{"compound": "BaRu2P2", "space_group": "I4/mmm, no. 139", "method": "r2SCAN meta-GGA", "electronic density of states near the Fermi level (within about 0.2 eV) [states/eV per atom]": 0.321}
{"compound": "GeSiO4", "space_group": "I-4", "system": "at 600 K", "method": "r2SCAN meta-GGA", "median mean free path of heat-carrying phonons [nm]": 6.1, "κ-weighted median phonon speed [km/s]": 3.7, "κ-weighted median phonon relaxation time [ps]": 1.5}
{"compound": "Y2VRu3", "space_group": "Cmmm, no. 65", "method": "r2SCAN meta-GGA", "ħω_p [eV]": 4.17, "RMS Fermi velocity [×10⁵ m/s]": 6.16, "interconnect figure of merit ρλ [×10⁻¹⁶ Ω m²]": 18.2, "plasma frequency along the direction where it is lowest [eV]": 3.98, "maximum plasma frequency [eV]": 4.40, "ρλ product along the best axis [×10⁻¹⁶ Ω m²]": 16.4}
{"compound": "gamma-glycine (C2H5NO2)", "system": "at p = 1 GPa", "method": "HSE06+D3", "calculated band gap [eV]": 6.91, "lab value": "C2H5NO2 (P31) at ambient pressure: optical gap = 4.86 eV (UV-vis transmission)"}
{"compound": "Ba2ZnO3", "space_group": "C2/c, no. 15", "system": "oxygen-site nitrogen, Wyck. 4e, frac. coords [0, 0.41, 0.25]", "method": "HSE06 hybrid DFT", "(+/0) CTL above the VBM [eV]": 0.71, "(+/0) CTL below the CBM [eV]": 3.70, "(0/-) CTL above the VBM [eV]": 1.99, "(0/-) CTL below the CBM [eV]": 2.42}
{"compound": "Cs3SbTe3", "space_group": "R3m", "system": "Ge substituting for Sb, 1 in 4", "method": "r2SCAN meta-GGA", "substitution energy E_sub [eV]": 0.70}
{"compound": "CaOsO4", "space_group": "Cmcm, no. 63", "method": "r2SCAN meta-GGA", "Os–O nearest-neighbor distance [angstrom]": 1.88, "Ca–O nearest-neighbor distance [angstrom]": 2.36}
{"compound": "AgNi(SO4)2", "space_group": "P-1, no. 2", "method": "r2SCAN meta-GGA", "saturation magnetisation μ_0M_s [T]": 0.081}
{"compound": "LaPt", "space_group": "Fm-3m, no. 225", "method": "vdW-DF-cx", "electronic density of states near the Fermi level (within about 0.2 eV) [states/eV per atom]": 0.528, "⟨vF⟩ [10⁵ m/s]": 6.934}
{"compound": "ZrOS", "space_group": "P213", "system": "S vacancy", "method": "HSE06 hybrid DFT", "remark": "further charges may be stable", "(2+/+) CTL above the VBM [eV]": 2.23, "(2+/+) CTL below the CBM [eV]": 1.31, "(+/0) CTL above the VBM [eV]": 2.63, "(+/0) CTL below the CBM [eV]": 0.91}
{"compound": "Zn3Cu on a-SiO2", "method": "r2SCAN with HSE06 band edges", "remark": "a learned potential made the glass; doubtful", "hole barrier height [eV]": 5.161}
{"compound": "Ba2CrPaS6", "space_group": "P2_1/c, no. 14", "method": "r2SCAN meta-GGA", "Cr-projected spin moment magnitude from a calculation with spin-orbit coupling [μB]": 2.68}
{"compound": "VNi3Pt", "space_group": "Cm, no. 8", "method": "r2SCAN+SOC", "μ_orb of V (spins ∥ b) [μB]": -0.005, "μ_orb of Pt (spins ∥ b) [μB]": 0.031}
{"compound": "Pd4Cu2B", "space_group": "C2/m, no. 12", "method": "r2SCAN meta-GGA", "density of electronic states at εF [per eV per atom]": 0.32}
{"compound": "Ta4Co2C", "space_group": "Fd-3m, no. 227", "method": "r2SCAN meta-GGA", "net magnetization [μB per atom]": 0.47}
{"compound": "YCoZn2", "space_group": "Cmcm, no. 63", "method": "r2SCAN meta-GGA", "Curie–Weiss temperature [K]": 303}
{"compound": "Mg2VO3", "space_group": "P-3m1, no. 164", "system": "temperature: 300, grain: 50, mass of: V, mass: 24.3", "method": "Boltzmann equation in r2SCAN+U, with V's mass set to 24.3", "remark": "without scattering by spins", "κ_lat,b(300 K) from r²SCAN+U BTE calculations with the mass of one atomic species changed [W/(m·K)]": 41.58, "lattice thermal conductivity along the c axis at room temperature (BTE, r2SCAN+U, one element's mass altered) [W/(m·K)]": 43.76, "average lattice thermal conductivity for a grain size of 50 nm at room temperature (BTE, r2SCAN+U, atomic mass of one element changed) [W/(m·K)]": 23.90}
{"compound": "Ni2Rh2Zn3", "space_group": "C2/m, no. 12", "method": "r2SCAN meta-GGA", "CIELAB lightness": 82, "a*": 0.00, "b*": 6, "C*ab": 6}
{"compound": "Y2HfTi3Ir4", "space_group": "C222", "system": "+1.6% uniaxial strain along [100]", "method": "PET-OMAD-S (machine-learned potential)", "strain energy Es [meV/atom]": 2.013, "uniaxial stress (tension positive) [GPa]": 2.125}
{"compound": "Rb2PbLa6SnTe6", "space_group": "Fm-3m, no. 225", "method": "HSE06 hybrid DFT", "calculated band gap [eV]": 0.00}
{"compound": "BaRuN3", "space_group": "Cmcm, no. 63", "method": "r2SCAN meta-GGA", "CIELAB lightness": 77, "a*": 1, "b*": 7, "C*ab": 7}
{"compound": "ordered Mg0.5Zn0.5Te", "space_group": "I-42d, no. 122", "system": "mobile electrons", "method": "r2SCAN+SOC", "maximum S²σ/τ at room temperature for abs(S) ≥ 100 μV/K [×10¹⁰ W/(m K² s)]": 1.6}
{"compound": "Tl2HgNpCl8", "space_group": "P2/m, no. 10", "method": "r2SCAN+U", "net magnetization [μB per atom]": 0.25}
{"compound": "Cu3VSe4", "space_group": "Pmn21", "method": "GGA-PBEsol", "ΔE (vs. Imm2 phase) [meV/atom]": 22.24}